Computed values

Cu$_{2}$Co$_{2}$TiSnSe$_{8}$ (space group C2/m) was studied in PBEsol+DMFT, where its coefficient of the T-linear term in the electronic heat capacity equals 8.47 mJ/(mol K²). the Y-Pt-Ni compound Y$_{3}$Pt$_{2}$Ni$_{3}$ (space group P$\bar{6}$2m) was studied in PBEsol+DMFT, where its coefficient of the T-linear term in the electronic heat capacity equals 8.912 mJ/(mol K²). the Ba-Ca-Bi compound BaCaBi (space group I4/mmm) was studied in r²SCAN+rVV10, where its energy above the hull (EAH) equals 0.0 meV/atom, its cohesive energy equals 3.38 eV/atom, its density of states at the Fermi energy equals 0.13 per eV per atom, its band value of the electronic specific heat coefficient equals 0.93 mJ/(mol K²), its density ρ equals 5.50 g/cm³ and its energy of formation including the spin-orbit interaction equals -1.026 eV/atom. barium zinc oxide (Ba$_{2}$ZnO$_{3}$) (space group C2/c) was studied in r2SCAN meta-GGA, where its C$_{v}$(50 K) equals 38.4 J/(mol K), its C$_{v}$(100 K) equals 79.2 J/(mol K), its C$_{v}$(200 K) equals 117.6 J/(mol K), its C$_{v}$(298 K) equals 132.6 J/(mol K), its C$_{v}$(600 K) equals 144.6 J/(mol K) and its C$_{v}$(1000 K) equals 147.6 J/(mol K). Within r2SCAN meta-GGA, the Y-Ni-In compound YNi$_{9}$In$_{2}$ (space group R$\bar{3}$m) is found to have an energy above the hull (EAH) of 27 meV/atom, a cohesive energy of 4.43 eV/atom, a density of states at the Fermi energy of 0.81 per eV per atom, a band value of the electronic specific heat coefficient of 22.8 mJ/(mol K²) and a density ρ of 8.78 g/cm³. Within r2SCAN meta-GGA, the La-Pd-Cu-Al compound La$_{2}$PdCu$_{6}$Al$_{3}$ (space group P2/m) is found to have an energy above the hull (EAH) of 11 meV/atom, a cohesive energy of 4.26 eV/atom, a density of states at the Fermi energy of 0.47 per eV per atom, a band value of the electronic specific heat coefficient of 13.2 mJ/(mol K²) and a density ρ of 7.00 g/cm³. Within r2SCAN meta-GGA, LiCe2NiS5 (space group Cmc21) is found to have an energy above the hull (EAH) of 58 meV/atom, a cohesive energy of 4.90 eV/atom, a density of states at the Fermi energy of 0.77 per eV per atom, a band value of the electronic specific heat coefficient of 16.29 mJ/(mol K²) and a density ρ of 4.72 g/cm³. hexagonal ZrRuP was studied in PBEsol+DMFT, where its coefficient of the T-linear term in the electronic heat capacity equals 6.237 mJ/(mol K²). A (100) slab of scandium iron phosphide (ScFe$_{4}$P$_{2}$) (space group P4$_{2}$/mnm) (10.2 Å thick layer) was studied in PBEsol+DMFT, where its coefficient of the T-linear term in the electronic heat capacity equals 64.750 mJ/(mol K²). tungsten nickel boride (W$_{3}$NiB$_{3}$) (space group Cmcm) was studied in r2SCAN meta-GGA, where its energy above the hull (EAH) equals 0.0 meV/atom, its cohesive energy equals 7.17 eV/atom, its density of states at the Fermi energy equals 0.28 per eV per atom, its band value of the electronic specific heat coefficient equals 4.62 mJ/(mol K²), its density ρ equals 14.85 g/cm³ and its energy of formation including the spin-orbit interaction equals -0.425 eV/atom. the Sc-Hf-Al compound Sc$_{3}$HfAl$_{4}$ (space group Pmma) was studied in r2SCAN meta-GGA, where its energy above the hull (EAH) equals 49 meV/atom, its cohesive energy equals 4.53 eV/atom, its density of states at the Fermi energy equals 0.57 per eV per atom, its band value of the electronic specific heat coefficient equals 10.72 mJ/(mol K²), its density ρ equals 4.59 g/cm³ and its energy of formation including the spin-orbit interaction equals -0.429 eV/atom. CeCu2Ge2 (space group I4/mmm, No. 139) was studied in r2SCAN meta-GGA, where its energy above the hull (EAH) equals 0.0 meV/atom, its cohesive energy equals 4.47 eV/atom, its density of states at the Fermi energy equals 0.31 per eV per atom, its band value of the electronic specific heat coefficient equals 3.70 mJ/(mol K²) and its density ρ equals 7.80 g/cm³. When it is measured, the Sommerfeld coefficient is 100 mJ/(mol K²) (in the antiferromagnetic state, towards 0 K). Ba3Cu2Sb4 (space group C2/m) was studied in r²SCAN+rVV10, where its energy above the hull (EAH) equals 38 meV/atom, its cohesive energy equals 3.73 eV/atom, its density of states at the Fermi energy equals 0.009 per eV per atom, its band value of the electronic specific heat coefficient equals 0.18 mJ/(mol K²), its density ρ equals 6.02 g/cm³ and its energy of formation including the spin-orbit interaction equals -0.830 eV/atom. Within r2SCAN meta-GGA, iridium bismuth antimonide (IrBiSb) (space group P2$_{1}$/c) is found to have an energy above the hull (EAH) of 73 meV/atom, a cohesive energy of 4.17 eV/atom, a density of states at the Fermi energy of 0.14 per eV per atom, a band value of the electronic specific heat coefficient of 0.99 mJ/(mol K²), a density ρ of 12.02 g/cm³ and an energy of formation including the spin-orbit interaction of -0.144 eV/atom. Sc$_{3}$CS$_{2}$ (space group Immm) was studied in r2SCAN meta-GGA, where its energy above the hull (EAH) equals 36 meV/atom, its cohesive energy equals 6.01 eV/atom, its density of states at the Fermi energy equals 0.28 per eV per atom, its band value of the electronic specific heat coefficient equals 3.96 mJ/(mol K²) and its density ρ equals 3.63 g/cm³. Ag6MnF12 (space group R-3) was studied in r²SCAN+U, where its energy above the hull (EAH) equals 7 meV/atom, its density of states at the Fermi energy equals 0.40 per eV per atom, its band value of the electronic specific heat coefficient equals 18.1 mJ/(mol K²) and its density ρ equals 5.59 g/cm³. α-CaSiN$_{2}$ was studied in r2SCAN meta-GGA, where its entropy of lattice vibrations at 50 K equals 3.2 J/(mol K), its entropy of lattice vibrations at 100 K equals 13.2 J/(mol K), its entropy of lattice vibrations at 200 K equals 37.6 J/(mol K), its entropy of lattice vibrations at 298 K equals 60.8 J/(mol K), its entropy of lattice vibrations at 600 K equals 115.2 J/(mol K) and its entropy of lattice vibrations at 1000 K equals 162.4 J/(mol K). Within r2SCAN meta-GGA, the Cu-Zn compound CuZn$_{3}$ (space group P6$_{3}$/mmc) is found to have an energy above the hull (EAH) of 0.0 meV/atom, a cohesive energy of 2.17 eV/atom, a density of states at the Fermi energy of 0.20 per eV per atom, a band value of the electronic specific heat coefficient of 1.88 mJ/(mol K²) and a density ρ of 8.22 g/cm³. the La-Cu-Zn compound LaCuZn (space group P$\bar{6}$m2) was studied in r2SCAN meta-GGA, where its energy above the hull (EAH) equals 20 meV/atom, its cohesive energy equals 3.38 eV/atom, its density of states at the Fermi energy equals 0.78 per eV per atom, its band value of the electronic specific heat coefficient equals 5.49 mJ/(mol K²) and its density ρ equals 6.86 g/cm³. Within PET-OMAD-S (machine-learned potential), Ir2B3 (space group P63/mmc) (remark: doubtful: differences from other cells or methods may come from unequal k-meshes, smearings or other settings) is found to have a linear CTE α$_{avg}$ (300 K) of 7.375 ppm/K, a Grüneisen constant γ at room temperature of 1.970 and an entropy at 298.15 K of 101.35 J/(mol K). SrSO$_{4}$ (space group I4$_{1}$/amd) was studied in GGA-PBEsol, where its entropy at 298.15 K equals 115.92 J/(mol K). Measurements on SrSO4 (celestite, Pnma) find a standard entropy of 117 J/(mol K) (298.15 K). Within PBEsol+DMFT, the Fe-Ir compound FeIr$_{2}$ (space group P$\bar{3}$m1) is found to have a coefficient of the T-linear term in the electronic heat capacity of 28.497 mJ/(mol K²). Within r2SCAN meta-GGA, the Sr-Ni-Cu compound Sr$_{2}$Ni$_{5}$Cu$_{5}$ (space group Pmmm) is found to have an energy above the hull (EAH) of 13 meV/atom, a cohesive energy of 3.89 eV/atom, a density of states at the Fermi energy of 0.47 per eV per atom, a band value of the electronic specific heat coefficient of 13.3 mJ/(mol K²) and a density ρ of 7.41 g/cm³. Within r2SCAN meta-GGA, La$_{3}$SbN$_{2}$ (space group Pmmn) is found to have an entropy of lattice vibrations at 50 K of 31.2 J/(mol K), an entropy of lattice vibrations at 100 K of 81.0 J/(mol K), an entropy of lattice vibrations at 200 K of 156.0 J/(mol K), an entropy of lattice vibrations at 298 K of 207.6 J/(mol K), an entropy of lattice vibrations at 600 K of 306.6 J/(mol K) and an entropy of lattice vibrations at 1000 K of 382.2 J/(mol K).